1. Cu<sub>2</sub>GeSe<sub>3</sub> (Cc): DFT-r2SCAN (remark: without LO-TO splitting) top optical phonon 273 cm⁻¹
2. Ba<sub>2</sub>CuF<sub>6</sub> (I4/mmm): DFT-r2SCAN (remark: without LO-TO splitting) top optical phonon 550 cm⁻¹
3. Ba3In2O5Se (P4/mmm): DFT-PBEsol (remark: without LO-TO splitting) top optical phonon 674 cm⁻¹
4. Na2AuCuSe2 (C2/m): DFT-PBEsol (remark: without LO-TO splitting) top optical phonon 327 cm⁻¹
5. AlN (R3m), -0.8% uniaxial strain along [0001]: DFT-PBEsol (remark: without LO-TO splitting) top optical phonon 851 cm⁻¹ [experimental value: AlN (F-43m): highest zone-centre phonon = 646 cm⁻¹ (film, infrared spectroscopic ellipsometry)]
6. inverse Heusler Fe<sub>2</sub>CoGe: DFT-r2SCAN (remark: without LO-TO splitting) top optical phonon 271 cm⁻¹
7. LiHgI3 (C2/m): rVV10 (remark: without LO-TO splitting) top optical phonon 242 cm⁻¹
8. YRu2Ge2 (I4/mmm): DFT-r2SCAN (remark: without LO-TO splitting) top optical phonon 294 cm⁻¹
9. Ge<sub>4</sub>Si<sub>3</sub>C (Pm), -1.2% biaxial strain in the (100) plane: DFT-r2SCAN (remark: without LO-TO splitting) top optical phonon 600 cm⁻¹
10. 4H-BaSrMn<sub>2</sub>O<sub>6</sub>: r2SCAN+U (remark: without LO-TO splitting) top optical phonon 771 cm⁻¹
11. Al6WO12 (R-3): DFT-r2SCAN (remark: without LO-TO splitting) top optical phonon 900 cm⁻¹
12. Y<sub>3</sub>FeO<sub>6</sub> (Cmc2<sub>1</sub>): r2SCAN+U (remark: without LO-TO splitting) top optical phonon 668 cm⁻¹